NaSn2Sb2 (space group R-3m) / vdW-DF-cx / volume: 30.3 Å^3/atom
Sr₃AsBi (space group Pm3̄m) / DFT (PBEsol) / volume: 39.0 Å^3/atom
Tl (space group P63/mmc) / DFT-LDA / volume: 27.0 Å^3/atom; vs experiment: volume = 28.04 Å³/atom (5 K, diffraction)
ScYAl2N4 (space group P4mm) / DFT (PBEsol) / volume: 10.9 Å^3/atom
tetragonal silver gallium sulfide / DFT (PBE) / volume: 22.3 Å^3/atom; vs experiment: volume = 21.15 Å³/atom (diffraction)
nitratine (NaNO3) (space group R-3c) / r2SCAN meta-GGA / volume: 12.2 Å^3/atom; vs experiment: volume = 12.50 Å³/atom (diffraction)
bcc vanadium / PW91 / volume: 13.6 Å^3/atom; vs experiment: volume = 13.72 Å³/atom (diffraction)
Ag₂CdZn (space group Fm3̄m) / r2SCAN meta-GGA / volume: 17.2 Å^3/atom
rock-salt LiCl (space group Fm-3m) / DFT-LDA / volume: 15.4 Å^3/atom; vs experiment: volume = 17.00 Å³/atom (diffraction)
alpha-AlF3 (space group R-3c), -1.5% biaxial strain in the (0001) plane / BLYP / volume: 11.9 Å^3/atom; vs experiment: unstrained AlF3 (R-3c): volume = 10.92 Å³/atom (diffraction)
Pb₂CrVO₆ (space group P2₁/m) / r2SCAN+U / volume: 13.9 Å^3/atom
GaAl2PSb2 (space group Cm) / DFT (PBE) / volume: 26.7 Å^3/atom
BaWO4 (space group I41/amd) / r2SCAN meta-GGA / volume: 19.3 Å^3/atom
In2AlSbAs2 (space group I-4m2) / DFT (PBE) / volume: 29.4 Å^3/atom
Tl₄CdF₆ (space group R3̄) / HSEsol / volume: 21.1 Å^3/atom
Ga₃AlP₄ (space group R3m) / PET-OMAD-S (machine-learned potential) / volume: 20.2 Å^3/atom